Computed values

PBEsol run on LiMgP (P4/nmm, no. 129) finished: average volume per atom = 15.7 Å³/atom
r2SCAN+U run on NiIn2GeO6 (R3) finished: ΔE_hull = 51 meV per atom, calculated density = 6.92 g/cm^3
r²SCAN run on Pt3Hf2 (I4/mmm, no. 139) finished: mean atoms-in-molecules (AIM) basin volume for Hf = 12.3 Å^3, mean atoms-in-molecules (AIM) basin volume for Pt = 21.2 Å^3
r²SCAN run on Bi6WO12 (R-3) finished: V_zz(Bi) = -31.2 ×10²¹ V/m², asymmetry parameter of the electric field gradient at Bi = 0.68, absolute value of eQV_zz/h at the bismuth nucleus = 319 MHz, position of the highest-frequency peak in the bismuth NQR spectrum = 51.1 MHz, V_zz(W) = 0.88 ×10²¹ V/m², asymmetry parameter of the electric field gradient at W = 0.00
HSE06 run on Ba2SrScTi2O9 (P-3m1) finished: calculated E_gap = 0.00 eV
vdW-DF2 run on Mg6ZnIn2 (P-62m) finished: density of states N(E) averaged over approximately E_F ± 0.4 eV = 0.396 states/eV per atom
r²SCAN run on Ta5TiC3 (C2/m, no. 12) finished: calculated density = 13.18 g/cm^3, energy relative to competing phases = 115 meV per atom, cohesion energy = 8.07 eV atom⁻¹, total density of states (TDOS) at E_F = 0.42 per eV per atom
SCAN+rVV10 run on InBi3Te6(010) surface (Cmc2_1, no. 36), 7.6 Å film finished: valence band maximum below the vacuum level = 5.29 eV
r2SCAN with HSE06's shift run on amorphous Si86Mg14 oxynitride with 66% N (remark: a learned potential made the glass) finished: calculated Tauc band gap = 4.958 eV, index of refraction at 633 nm = 1.866
r²SCAN run on Ti8GeSi7 (P-1), dilute P solute (remark: it replaces Ge; with a chemical potential of 0.0 eV for the replaced atom) finished: E_sol relative to the pure solute element = -0.89 eV
r²SCAN run on Mn2Ge (P4/nmm, no. 129) finished: average volume per atom = 14.7 Å³/atom
r2SCAN with HSE06 band edges run on Lu(SeO3)F (P21/m), Hf on Lu's site finished: photoluminescence linewidth at room temperature for recombination of a valence-band hole with the defect in charge state 0 = 0.87 eV
r2SCAN+rVV10 run on Cs6TaO4 (C2221), (100) surface finished: work function Φ = 1.91 eV
r²SCAN run on Sn3CuZr5(0001) surface (P6_3/mcm, no. 193), terminated by half a layer of Zr2Cu, with Zr3Sn3 beneath finished: work function Φ = 3.44 eV
r2SCAN+D3(BJ) run on 2H-WSe2 (P63/mmc), +1% uniaxial strain along [11-20] finished: elastic strain energy = 1.158 meV per atom, uniaxial stress (tension positive) = 1.850 GPa
PBEsol run on CuDySi (P6_3/mmc, no. 194) finished: lattice constant a = 4.085 Å, unit cell dimension c = 7.520 Å, calculated density = 7.766 g/cm^3, mean NN distance = 2.578 Å, shortest interatomic contact = 2.359 Å; vs observed: a = 4.146, c = 7.416 Å (diffraction)
r²SCAN run on Pd5BaSi3 (Cmcm, no. 63) finished: avg. Bader charge (Ba) = 1.32 e, avg. Bader charge (Pd) = -0.56 e, avg. Bader charge (Si) = 0.50 e
HSE06 run on EuSr2I6 (C2/m, no. 12) finished: calculated E_gap = 3.29 eV
r2SCAN with spin–orbit coupling run on ordered W0.75Mo0.25Se2 (P-6m2, no. 187), holes (remark: The undoped crystal's own electrons and holes change the coefficient by 10 μV/K or more up to 10¹⁸ per cm³ at 900 K, and the second set's often at heavier doping and lower temperature too. Those values hang on the gap, and on giving electrons and holes the same relaxation time. r2SCAN usually makes a gap too narrow. HSE06 gives these bands a gap of 1.30 eV) finished: S at carrier concentration 1e+18 cm⁻³ and T = 600 K = 608 μV K⁻¹, S at carrier concentration 1e+19 cm⁻³ and T = 600 K = 411 μV K⁻¹, S at carrier concentration 1e+20 cm⁻³ and T = 600 K = 226 μV K⁻¹, S at carrier concentration 1e+21 cm⁻³ and T = 600 K = 70 μV K⁻¹
r²SCAN run on In4La3Ca (P4/mmm, no. 123) finished: small-sphere absorption in water over the 400–700 nm range = 18 μm²/μm³, small-sphere absorption in water over the 700–1350 nm range = 4.7 μm²/μm³
r2SCAN with spin–orbit coupling run on ordered Mg0.2Cd0.8Se (I-4, no. 82) finished: intrinsic a-axis conductivity normalised by the relaxation time τ at 900 K = 0.0011 ×10¹⁸ per Ω m s, relaxation-time-normalized electrical conductivity of the undoped crystal parallel to the c axis at 900 K = 0.0011 ×10¹⁸ per Ω m s
r2SCAN+rVV10 run on In2CaSr2As4 (C2/m, no. 12) finished: electron effective mass along b = 0.13 m₀, effective electron mass at 15° to the ab-plane normal = 0.36 m₀, electron effective mass at 15° from the a axis = 2.7 m₀
r²SCAN run on B19 MoRh (Pmma), at 300 K (remark: metallic, and in good metals electrons carry most of the heat; the lattice part leaves out scattering by electrons, so may be too high) finished: κ_L,a = 22 W/m·K, b-direction phonon thermal conductivity k_ph = 32 W/m·K, lattice thermal conductivity along the c axis = 14 W/m·K
r²SCAN run on cubic AlAs, substitutional C on the As site paired with substitutional C on the As site finished: E_bind (positive means attraction) for (C(As)-C(As))^{2-} formed from C(As)^{1-} + C(As)^{1-} = -0.61 eV
r²SCAN run on AuSrBaGeSi2 (Fmmm, no. 69) finished: B_0 = 63 GPa
r2SCAN+U run on AlCo2O4 (Imma, no. 74), at 300 K finished: κ_L,a = 42 W/m·K, b-direction phonon thermal conductivity k_ph = 44 W/m·K, lattice thermal conductivity along the c axis = 42 W/m·K
MACE-MPA-0 (machine-learned potential) run on Ni4PtPd2Fe (Pm, no. 6) finished: average volume per atom = 12.9 Å³/atom
r²SCAN run on Sc3CuAl3Sn2 (P-62m) finished: ε_1 at 633 nm = -0.14, absorptive part ε_2 of the complex permittivity for 633 nm light = 25
r²SCAN run on Na3SbO3 (I-43m, no. 217) finished: largest linear electro-optic coefficient = 0.46 pm/V, maximum electro-optic figure of merit n³r = 2.65 pm/V, maximum n³r/ε with ε along the applied field = 0.41 pm/V, index of refraction (n) = 1.796
r2SCAN+rVV10 run on cubic ScAl3(111) on top of rhombohedral GeSb2Te4(0001) finished: shortest interfacial contact distance = 2.84 Å
r2SCAN with HSE06 band edges run on A-type Dy2O3 finished: p-type doping limit above the VBM = 1.36 eV, n-type doping limit below the CBM = 0.08 eV
PBEsol run on Cd3BaO4 (Cmmm, no. 65) finished: average volume per atom = 17.7 Å³/atom